Al2AsP in P-4m2 was studied in WC, where its calculated band-gap energy equals 1.1 eV.
Li₂CO₃ (lithium carbonate) in Cmc2₁, No. 36 was studied in r2SCAN0, where its calculated band-gap energy equals 8.6 eV. Experimentally, Li2CO3 (C2/c) has an optical gap of 7.5 eV (roughly, between 7.1 and 7.6 eV by the onset's assumed shape, at 295 K, by reflection electron energy loss spectroscopy).
Within HSE06, LT-TiPtGe (under 6 GPa pressure) is found to have a calculated band-gap energy of 1.8 eV.
LiCu2TaO4 in C2/c was studied in HSE06, where its calculated band-gap energy equals 3.4 eV.